crystal	space group	system	expt.	functional	remark	result
chalcopyrite MgSiN₂	-	-	MgSiN2 (Pna21): smallest direct gap = 6.35 eV (film, optical transmittance)	evGW0@PBEsol	-	computed minimum vertical band gap 5.121 eV
rhombohedral ZnMgLi₂N₂	R3m	-	-	r²SCAN	-	computed minimum vertical band gap 1.940 eV
NaLiBeGeSe4	I-4	-1% uniaxial strain along [001]	-	PBEsol	-	computed minimum vertical band gap 2.253 eV
monoclinic C₂F₆S	P2₁/m	-	-	r2SCAN+D3(BJ)	-	computed minimum vertical band gap 5.384 eV
tetragonal Ga₂LiRbS₄	I-4	-	-	r²SCAN	-	computed minimum vertical band gap 2.952 eV
Pb5S4Te	R-3m	-2% biaxial strain in the (11-20) plane	-	WC	-	computed minimum vertical band gap 0.333 eV
Na2ScInCl6	R3	-	-	HSE06	-	computed minimum vertical band gap 3.661 eV
β-TiAl₂O₅	Cmcm	-	-	vdW-DF-C09	-	computed minimum vertical band gap 3.320 eV
tetragonal ordered BeS₀.₅Se₀.₅	P-4m2	-0.8% uniaxial strain along [110]	-	r2SCAN0	-	computed minimum vertical band gap 4.595 eV
monoclinic ScYNaKSe₄	P2/m	-	-	HSE06	-	computed minimum vertical band gap 2.520 eV
trigonal ordered WS₀.₂₅Te₁.₇₅	P3m1	-	-	HISS+SOC	doubtful: the gap is so narrow that the bands may be crossed or inverted	computed minimum vertical band gap 0.063 eV
rhombohedral Pb₃Mg₂S₅	R-3m	-1% uniaxial strain along [1-100]	-	HSE06	-	computed minimum vertical band gap 1.402 eV; E_strain 0.511 meV atom⁻¹; axial stress under uniaxial loading (tensile positive) -0.717 GPa
monoclinic BiSbAlS₄Cl	Cm	on the lattice of BiSbAlS4Br	-	r2SCAN+rVV10	-	computed minimum vertical band gap 1.980 eV
In3Ga2N5	Imm2	-	-	HSE06	-	computed minimum vertical band gap 1.170 eV
Cd4Se3Te	Cm	-	-	BEEF-vdW	-	computed minimum vertical band gap 0.315 eV
montroydite (HgO)	-	-	-	HSE06+D3(BJ)	-	computed minimum vertical band gap 2.714 eV
monoclinic Sb₄Se₄TeS	C2/m	-	-	HSE06	-	computed minimum vertical band gap 0.309 eV
KTaO3	Pm-3m	-1% uniaxial strain along [111]	unstrained KTaO3 (Pm-3m): smallest direct gap = 4.15 eV (295 K, spectroscopic ellipsometry)	GLLB-SC	-	computed minimum vertical band gap 4.937 eV
monoclinic AuSr₂AsO₆	C2/m	+1.5% biaxial strain in the (010) plane	-	HSE06	-	computed minimum vertical band gap 3.230 eV; E_strain 3.824 meV atom⁻¹; half-trace of the in-plane stress tensor (compression negative) 3.293 GPa
Al3Sc2In2N7	I4/mmm	+1.5% biaxial strain in the (001) plane, other dimensions held	-	PBEsol	-	computed minimum vertical band gap 0.733 eV
CdZnGeSe4	I-4	-	-	PBEsol	-	computed minimum vertical band gap 0.799 eV
monoclinic ordered AlP₀.₆As₀.₄	C2	on the lattice of Ga5P3As2	-	PBEsol	-	computed minimum vertical band gap 1.740 eV
TaNb2Se6H3	Cm	-	-	DSH	-	computed minimum vertical band gap 2.435 eV
rhombohedral Pt₂Ti₂GeSi	R3m	-	-	revTPSS	-	computed minimum vertical band gap 1.254 eV
monoclinic HgMgCd₄Se₅Te	Cm	-	-	HSE06	-	computed minimum vertical band gap 1.284 eV
triclinic C₂ClNO	P-1	at 0.5 GPa	-	GLLB-SC	-	computed minimum vertical band gap 5.846 eV
rock-salt AlN	-	+2.4% biaxial strain in the (001) plane, other dimensions held	AlN (F-43m): smallest direct gap = 5.93 eV (film, spectroscopic ellipsometry)	r²SCAN	-	computed minimum vertical band gap 5.851 eV
monoclinic Sb₃AlSe₂S₂Te₂	Cm	-	-	rVV10	-	computed minimum vertical band gap 0.939 eV
Na2Li2SnO4	C2/m	+3% uniaxial strain along [100]	-	PBEsol	-	computed minimum vertical band gap 2.124 eV
tetragonal NbGaO₄	I-4	on the lattice of GaVO4	-	HISS	-	computed minimum vertical band gap 7.519 eV
monoclinic AuYSrSe₃	P2₁/m	-	-	LDA	-	computed minimum vertical band gap 0.306 eV
orthorhombic Sb₂Se₃	Pnma	-	smallest direct gap = 1.22 eV	LDA	-	computed minimum vertical band gap 0.781 eV